First-principles data

Within r²SCAN, intermetallic Ti$_2$Ru$_4$ZnAl (P4/mmm) is found to have a mass per unit volume of 8.87 g/cm^3, a crystal binding energy relative to isolated atoms of 5.55 eV per atom and an electronic density of states at the Fermi level N(E$_F$) of 1.07 per eV per atom.
The (11-20) surface of HfZrN2 (P-6m2) (9.4 Å film) was studied in GGA-PBE (remark: doubtful: it includes the strain energy of another functional's geometry), where its surface energy equals 2.58 J m-2.
Within r²SCAN, Cs$_2$FeH$_5$ (cesium iron hydride) (C2/m) is found to have a mass per unit volume of 3.83 g/cm^3 and a crystal binding energy relative to isolated atoms of 2.31 eV per atom.
Within r²SCAN+D4, PtTeCl (P$\bar{1}$) is found to have a net magnetization of 0.00 μ_B/atom.
Within r²SCAN, Ruddlesden-Popper Sr$_2$CoO$_4$ is found to have a largest local moment of 1.69 Bohr magnetons, a saturation magnetisation μ_0M_s of 0.26 T and a magnitude of the spin polarization at the Fermi level of 66 %.
Within rev-vdW-DF2, a sheet of PbGeCTe (P3m1) (1 layer) is found to have an energy of cleavage of 0.51 J m-2.
Within r²SCAN, intermetallic Zr$_2$Ru$_3$Ir (P6$_3$/mmc) (remark: the magnetic order is undecided) is found to have a largest local moment of 0.16 Bohr magnetons, a saturation magnetisation μ_0M_s of 0.04 T, a magnitude of the spin polarization at the Fermi level of 14 % and an energy by which FM order is favored over the best competing order of 1 meV per magnetic atom.
clinopyroxene MgGeO3 (C2/c) (+2.4% uniaxial strain along [001]) was studied in rigid-ion Morse (force field), where its E(ε) − E(0) equals -2.502 meV atom⁻¹ and its uniaxial tensile stress (negative in compression) equals -2.362 GPa.
Within PBE with spin-orbit coupling, by independent particles and with the shift to HSE06's gap, Mg$_2$OsH$_6$ (magnesium osmium hydride) (R$\bar{3}$) (gap: HSE06, wavelength: 532, thickness: 500) is found to have an electronic part of the relative permittivity at the IPA level with spin-orbit effects of 5.01.
K$_2$Co$_2$O$_5$ (potassium cobalt oxide) (C2/m) was studied in r²SCAN+U, where its net magnetization equals 0.00 μ_B/atom.
Within r²SCAN, BaPoF6 (R-3) is found to have a frequency of the highest optical mode at q = 0 neglecting LO–TO splitting of 512 cm⁻¹.
Within GW (G0W0@PBEsol), cubic CaTiO$_3$ (at 2.5 gigapascals) is found to have a calculated energy band gap of 3.70 eV. In experiments on CaTiO3 (orthorhombic perovskite, Pnma) at ambient pressure, the band gap is 3.46 eV.
intermetallic Hf$_3$Be (P6$_3$/mmc) was studied in GGA-PBE (remark: doubtful: it includes the strain energy of another functional's geometry), where its formation energy equals 0.15 eV per atom.
Within r²SCAN+rVV10, intermetallic MnRhBi$_2$ (P$\bar{3}$m1) is found to have a calculated energy band gap of 0.00 eV.
Pt$_2$SbTe (P$\bar{6}$m2) was studied in r²SCAN+rVV10, where its cell volume per atom equals 21.2 Å^3/atom.
V2MoO8 (C2/m) was studied in r²SCAN, where its mass per unit volume equals 3.94 g/cm^3, its decomposition energy ΔE$_d$ (compound minus competing phases) equals 66 meV atom⁻¹ and its crystal binding energy relative to isolated atoms equals 5.68 eV per atom.
Within rev-vdW-DF2, orthorhombic GeS (Pnma) (-1% uniaxial strain along [001]) (remark: doubtful: the k-points may have missed a band edge, or a crossing of bands) is found to have a m$_h$* (harmonic average over directions) of 0.469 m_0. Experiment gives unstrained GeS (orthorhombic layered, Pnma) a hole mass of 2.44 m_e (along c, 77 K, ARPES).
3C-SiC was studied in GGA-PBE, where its m$_h$* (harmonic average over directions) equals 0.494 m_0. Experiment gives it a hole mass of 0.45 m_e (3C).
IrCuAl2 (P4/mmm) was studied in GGA-PBEsol, where its C13 equals 152.8 GPa, its C33 equals 218.8 GPa, its C44 equals 118.5 GPa, its Drude ħω_p (rms average over x, y and z) equals 5.653 eV, its basal-plane Drude plasma energy ħω_p equals 5.117 eV and its Drude plasma energy ħω_p along the c axis equals 6.597 eV.
HfNbCN (P3m1) was studied in GGA-PBEsol, where its lowest optical-branch frequency at the BZ center (negative for an imaginary mode) equals 164.8 cm⁻¹, its phonon-limited basal-plane resistivity at 300 K equals 33.03 μΩ-cm, its 300 K lattice-scattering resistivity along c equals 15.54 μΩ-cm, its λ$_e$-ph equals 0.291 and its electron mean free path (EMFP) at 300 K equals 12.85 nm.
RuNbO4 (I41md) was studied in r²SCAN, where its cell volume per atom equals 11.2 Å^3/atom.
Within GGA-PBEsol, NiAs-type SnCu (+1% [0001] uniaxial strain) is found to have a N(E) within ~0.2 eV of E$_F$ of 0.332 states/eV per atom, a mean Fermi speed of 11.49 10⁵ m/s, a Drude ħω_p (rms average over x, y and z) of 8.179 eV, a basal-plane Drude plasma energy ħω_p of 8.491 eV, a Drude plasma energy ħω_p along the c axis of 7.518 eV and an orientationally averaged ρλ figure of merit of 9.056 10⁻¹⁶ Ω m².
A two-dimensional crystal of 3R-MoSSe (3 monolayers) was studied in PBE+D3(BJ), where its energy of cleavage equals 0.64 J m-2.
PbPt$_2$O$_6$ (lead platinum oxide) (Pnnm) (without spin polarization) was studied in r²SCAN, where its mass per unit volume equals 10.39 g/cm^3 and its crystal binding energy relative to isolated atoms equals 4.15 eV per atom.
Within r²SCAN, ScTi$_3$N$_4$ (scandium titanium nitride) (Pm$\bar{3}$m) is found to have a net magnetization of 0.00 μ_B/atom.
AlBP2 (P-4m2) (at 5 GPa) was studied in PBE+D3(BJ), where its conduction-band effective mass equals 0.44 m_0.
YOI (P4/nmm) was studied in r²SCAN+rVV10, where its mean in-plane effective mass of holes m$_h$* equals 0.51 m_0.
Ac2Mg3N4 (P-3m1) was studied in HSE, where its calculated direct band gap equals 1.94 eV.
Within r²SCANh, InAlP$_2$ (indium aluminum phosphide) (P1) is found to have a decomposition energy ΔE$_d$ (compound minus competing phases) of 14 meV atom⁻¹.
Within r²SCAN, Li$_4$I$_3$Br (Pm$\bar{3}$m) is found to have a conduction-band effective mass of 0.34 m_0.
RbScO$_2$ (rubidium scandium oxide) (R$\bar{3}$m) was studied in r²SCAN, where its calculated direct band gap equals 4.21 eV.
Within r²SCAN, Li (Im$\bar{3}$m) (biaxial ε$_∥$ = -4.5%, (001) plane) is found to have a resistivity–mean free path product in the basal plane of 9.655 10⁻¹⁶ Ω m², a ρ$_0$ × λ (∥ c) of 9.712 10⁻¹⁶ Ω m², an E(ε) − E(0) of 0.625 meV atom⁻¹ and a mean in-plane stress σ$_∥$ (positive = tensile) of 0.095 GPa.